Simulation summary

r2SCAN, harmonic run on CoMn3N4 (#221) finished: ratio of the frequencies just above and just below the lowest phonon gap in r2SCAN (1 for a gapless spectrum) = 1, E_ZPE (r2SCAN) = 59.2 meV/atom, DFT (r2SCAN) vibrational entropy at T = 298 K = 149.6 J/(mol K), r2SCAN harmonic volumetric specific heat at 298 K = 3.84 MJ/(m³·K)
DFT (r2SCAN) run on AuRh5Y6 (#65) finished: energy above hull (E_hull) = 20 meV/atom, energy of cohesion = 5.48 eV per atom, electronic density of states at the Fermi level N(E_F) = 0.53 per eV per atom, unenhanced Sommerfeld coefficient γ = 14.9 mJ/(mol K²), ρ = 8.42 g/cm³, ΔH_f (incl. SOC) = -0.869 eV per atom
DFT (PBEsol) run on cubic TiS2 (Fd-3m) finished: lowest ω_opt(Γ) (< 0 if imaginary) = 80.36 1/cm, coefficient of linear expansion at 300 K averaged over the three principal axes = 15.04 ppm/°C, Grüneisen γ(300 K) = 1.210, C_p(300 K) = 67.74 J/(mol K), entropy at 298.15 K = 76.83 J/(mol K); vs measured: TiS2 (A (low-temperature solid), P-3m1): heat capacity 67.91 J/(mol K) (298 K); TiS2 (C6 (CdI2 type), P-3m1): linear thermal expansion coefficient 19.4 10⁻⁶/K (along c, 298 K, near-stoichiometric, slightly Ti-rich); TiS2 (P-3m1): standard entropy 18.73 cal/(mol K) (298.16 K, includes 1.38 cal/mol/K extrapolated below 54 K, low-temperature calorimetry)
PBEsol+DMFT run on CN3Nb4 (#38) finished: Sommerfeld constant = 9.192 mJ/(mol K²)
DFT (r2SCAN) run on Ag3Ca3PSb2 (#189) finished: energy above hull (E_hull) = 33 meV/atom, energy of cohesion = 3.39 eV per atom, electronic density of states at the Fermi level N(E_F) = 0.004 per eV per atom, unenhanced Sommerfeld coefficient γ = 0.081 mJ/(mol K²), ρ = 5.67 g/cm³, ΔH_f (incl. SOC) = -0.797 eV per atom
DFT (r2SCAN) run on BaNiRhSn2 (I-4m2) finished: energy above hull (E_hull) = 75 meV/atom, energy of cohesion = 4.21 eV per atom, electronic density of states at the Fermi level N(E_F) = 0.70 per eV per atom, unenhanced Sommerfeld coefficient γ = 8.30 mJ/(mol K²), ρ = 7.40 g/cm³, ΔH_f (incl. SOC) = -0.484 eV per atom
DFT (r2SCAN) run on Ga3Mg3Sc2 (#6) finished: energy above hull (E_hull) = 70 meV/atom, energy of cohesion = 3.07 eV per atom, electronic density of states at the Fermi level N(E_F) = 0.42 per eV per atom, unenhanced Sommerfeld coefficient γ = 7.84 mJ/(mol K²), ρ = 4.07 g/cm³
DFT (r2SCAN) run on SrLaPd2 (P21/m) finished: energy above hull (E_hull) = 0.0 meV/atom, energy of cohesion = 4.23 eV per atom, electronic density of states at the Fermi level N(E_F) = 0.61 per eV per atom, unenhanced Sommerfeld coefficient γ = 5.72 mJ/(mol K²), ρ = 6.86 g/cm³
DFT (r2SCAN) run on Ca8InN4 (#87) finished: energy above hull (E_hull) = 31 meV/atom, energy of cohesion = 3.80 eV per atom, electronic density of states at the Fermi level N(E_F) = 0.21 per eV per atom, unenhanced Sommerfeld coefficient γ = 6.6 mJ/(mol K²), ρ = 2.92 g/cm³
PBEsol+DMFT at 600 K with a fixed double counting, paramagnetic run on Fe2Ge2La (#139), double counting: fixed, bands: pbesol, kelvin: 600 finished: DMFT bandgap E_g in the PM phase = 0.0 eV, ratio of the DMFT effective mass to the band mass = 3.40, DMFT electronic specific heat coefficient per formula unit = 46.0 mJ/(mol K²), DMFT long-time local moment along one axis in the paramagnetic state, maximum over sites = 1.67 μB, largest DMFT instantaneous on-site magnetic moment (z component) = 2.30 μB; vs measured: Fe2Ge2La (I4/mmm): band gap 0 eV (a metal, no gap), Sommerfeld coefficient 36 mJ/(mol K²) (from the heat capacity)
r2SCAN+rVV10 run on F2HNO3Xe (#62) finished: S_vib at 50 K = 32.0 J/(mol K), S_vib at 100 K = 78.4 J/(mol K), S_vib at 200 K = 146.4 J/(mol K), S_vib at 298 K = 194.4 J/(mol K), S_vib at 600 K = 298.4 J/(mol K), S_vib at 1000 K = 386.4 J/(mol K)
DFT (r2SCAN) run on Ag5La4Y (#123) finished: energy above hull (E_hull) = 12 meV/atom, energy of cohesion = 3.69 eV per atom, electronic density of states at the Fermi level N(E_F) = 0.74 per eV per atom, unenhanced Sommerfeld coefficient γ = 17.4 mJ/(mol K²), ρ = 7.29 g/cm³
DFT (r2SCAN) run on YSc2Cu9 (R-3m) finished: energy above hull (E_hull) = 10 meV/atom, energy of cohesion = 4.15 eV per atom, electronic density of states at the Fermi level N(E_F) = 0.64 per eV per atom, unenhanced Sommerfeld coefficient γ = 18.0 mJ/(mol K²), ρ = 7.12 g/cm³
DFT (r2SCAN) run on Mn3Ni4Zn (#166) finished: energy above hull (E_hull) = 4 meV/atom, energy of cohesion = 4.00 eV per atom, electronic density of states at the Fermi level N(E_F) = 0.35 per eV per atom, unenhanced Sommerfeld coefficient γ = 6.48 mJ/(mol K²), ρ = 7.92 g/cm³
DFT (r2SCAN) run on CaRhIr2Al4 (R-3m) finished: energy above hull (E_hull) = 70 meV/atom, energy of cohesion = 5.40 eV per atom, electronic density of states at the Fermi level N(E_F) = 0.13 per eV per atom, unenhanced Sommerfeld coefficient γ = 2.40 mJ/(mol K²), ρ = 7.89 g/cm³, ΔH_f (incl. SOC) = -0.868 eV per atom
r2SCAN+rVV10 run on AuGe4Te5 (#139) finished: energy above hull (E_hull) = 61 meV/atom, energy of cohesion = 3.27 eV per atom, electronic density of states at the Fermi level N(E_F) = 0.23 per eV per atom, unenhanced Sommerfeld coefficient γ = 5.3 mJ/(mol K²), ρ = 7.39 g/cm³, ΔH_f (incl. SOC) = -0.001 eV per atom
DFT (r2SCAN) run on double perovskite Ca2MgO6Te finished: S_vib at 50 K = 7 J/(mol K), S_vib at 100 K = 36 J/(mol K), S_vib at 200 K = 111 J/(mol K), S_vib at 298 K = 178 J/(mol K), S_vib at 600 K = 327 J/(mol K), S_vib at 1000 K = 449 J/(mol K)
r2SCAN+rVV10 run on amorphous Zr57Ba33Ti10 oxide (remark: a learned potential made the glass) finished: phonon entropy at 300 K = 2.73 k_B per atom, zero-point vibrational energy (ZPVE) = 61.2 meV/atom
PBEsol+DMFT run on B3CNb2Zr2 (#65) finished: Sommerfeld constant = 4.960 mJ/(mol K²)
DFT (r2SCAN) run on Pu2(CN2)3 (C2/m) finished: S_vib at 50 K = 22 J/(mol K), S_vib at 100 K = 68 J/(mol K), S_vib at 200 K = 154 J/(mol K), S_vib at 298 K = 222 J/(mol K), S_vib at 600 K = 366 J/(mol K), S_vib at 1000 K = 490 J/(mol K)
DFT (r2SCAN) run on In3AlP4 (P-43m) finished: volume V at T = 300 K = 24.46 Å^3/atom, ρ(300 K) = 4.20 g/cm³, static bulk modulus = 74 GPa, bulk modulus K at T = 0 K = 72 GPa, bulk modulus K at T = 300 K = 72 GPa, heat capacity C_p at 300 K = 177.6 J/(mol K)
DFT (r2SCAN) run on BaF4Zn (#36) finished: C_V at 50 K = 34.8 J/(mol K), C_V at 100 K = 78.0 J/(mol K), C_V at 200 K = 120.0 J/(mol K), C_V at 298 K = 134.4 J/(mol K), C_V at 600 K = 145.2 J/(mol K), C_V at 1000 K = 148.2 J/(mol K)
DFT (r2SCAN) run on Co9ScTa2 (#166) finished: energy above hull (E_hull) = 49 meV/atom, energy of cohesion = 5.30 eV per atom, electronic density of states at the Fermi level N(E_F) = 1.03 per eV per atom, unenhanced Sommerfeld coefficient γ = 29.2 mJ/(mol K²), ρ = 10.15 g/cm³, ΔH_f (incl. SOC) = -0.091 eV per atom
DFT (r2SCAN) run on CaCoRuSi2 (#119) finished: energy above hull (E_hull) = 12 meV/atom, energy of cohesion = 5.14 eV per atom, electronic density of states at the Fermi level N(E_F) = 0.55 per eV per atom, unenhanced Sommerfeld coefficient γ = 6.45 mJ/(mol K²), ρ = 5.35 g/cm³
DFT (r2SCAN) run on CrTe4TiV (#8) finished: energy above hull (E_hull) = 22 meV/atom, energy of cohesion = 3.77 eV per atom, electronic density of states at the Fermi level N(E_F) = 0.25 per eV per atom, unenhanced Sommerfeld coefficient γ = 4.13 mJ/(mol K²), ρ = 6.19 g/cm³, ΔH_f (incl. SOC) = -0.634 eV per atom
PBEsol+DMFT run on HfN2Ti2 (#71), (010) surface, t_film = 4.1 Å finished: Sommerfeld constant = 11.240 mJ/(mol K²)
DFT (r2SCAN) run on La5O12Pd2 (#12) finished: energy above hull (E_hull) = 0.0 meV/atom, energy of cohesion = 5.90 eV per atom, electronic density of states at the Fermi level N(E_F) = 0.38 per eV per atom, unenhanced Sommerfeld coefficient γ = 17.3 mJ/(mol K²), ρ = 6.27 g/cm³
r2SCAN+rVV10 run on ordered AlSb0.5P0.5 (#115) finished: C_V at 50 K = 10.2 J/(mol K), C_V at 100 K = 22.0 J/(mol K), C_V at 200 K = 37.4 J/(mol K), C_V at 298 K = 43.4 J/(mol K), C_V at 600 K = 48.2 J/(mol K), C_V at 1000 K = 49.2 J/(mol K)
DFT (r2SCAN) run on FO2Sb (#15) finished: S_vib at 50 K = 3.6 J/(mol K), S_vib at 100 K = 16.8 J/(mol K), S_vib at 200 K = 48.4 J/(mol K), S_vib at 298 K = 76.0 J/(mol K), S_vib at 600 K = 135.2 J/(mol K), S_vib at 1000 K = 183.6 J/(mol K)
r2SCAN+U run on F2Mn (#205) finished: S_vib at 50 K = 5.7 J/(mol K), S_vib at 100 K = 21.0 J/(mol K), S_vib at 200 K = 52.8 J/(mol K), S_vib at 298 K = 77.7 J/(mol K), S_vib at 600 K = 126.6 J/(mol K), S_vib at 1000 K = 163.8 J/(mol K); vs measured: F2Mn (P42/mnm): standard entropy 22.05 cal/(mol K) (298.15 K, calorimetry)
r2SCAN+U run on FO2W (#15) finished: C_V at 50 K = 12.8 J/(mol K), C_V at 100 K = 35.2 J/(mol K), C_V at 200 K = 63.2 J/(mol K), C_V at 298 K = 77.2 J/(mol K), C_V at 600 K = 92.4 J/(mol K), C_V at 1000 K = 96.8 J/(mol K)
r2SCAN+rVV10 run on Bi3S2Te2 (#12) finished: energy above hull (E_hull) = 146 meV/atom, energy of cohesion = 2.89 eV per atom, electronic density of states at the Fermi level N(E_F) = 0.44 per eV per atom, unenhanced Sommerfeld coefficient γ = 7.21 mJ/(mol K²), ρ = 6.99 g/cm³, ΔH_f (incl. SOC) = -0.141 eV per atom